YCoIn (C2/m) by r2SCAN meta-GGA → mean atomic volume 21.2 Å³ per atom
tetragonal Li₂TlHgF₈ (#119) by r2SCAN meta-GGA → mean atomic volume 13.2 Å³ per atom
orthorhombic NbRu₂Zn (#71) by r2SCAN meta-GGA → mean atomic volume 14.5 Å³ per atom
triclinic CsPd(SO₄)₂ (#2) by r2SCAN meta-GGA → mean atomic volume 15.8 Å³ per atom
cubic LiVCoAl (#216), biaxially strained by +2.4% in the (001) plane by HSE06 hybrid DFT → mean atomic volume 11.9 Å³ per atom
orthorhombic Ca₂WO₅ (#62) by r2SCAN meta-GGA → mean atomic volume 12.7 Å³ per atom
orthorhombic AlWO₄ (#65) by r²SCAN+U → mean atomic volume 10.1 Å³ per atom [lab value: AlWO4 (C2/m): volume 9.78 Å³/atom (diffraction)]
BiFeO (P2/c) by r²SCAN+rVV10 → mean atomic volume 18.4 Å³ per atom
monoclinic La₆Co₂In (#12) by r2SCAN meta-GGA → mean atomic volume 28.4 Å³ per atom
rhombohedral Cd₃Sn₂S₃Se₂ (#160), under 2 GPa pressure by r2SCAN meta-GGA → mean atomic volume 22.4 Å³ per atom
orthorhombic Dy₂Ni₂Al (#71) by r2SCAN meta-GGA → mean atomic volume 18.4 Å³ per atom
Ti2GeO6 (P42/mnm) by r²SCAN+U+rVV10 → mean atomic volume 10.0 Å³ per atom